Simulation summary

Calculations on beta-tellurium trioxide with DFT (PBEsol) yield a volume of 11.7 Å³ per atom. Experiment gives it a volume of 11.27 Å³/atom (diffraction).
Calculations on ZnMnCl₆ (P3̄1m) with r2SCAN+U+rVV10 yield an energy above the convex hull of 70 meV per atom and a ρ of 2.94 g cm⁻³.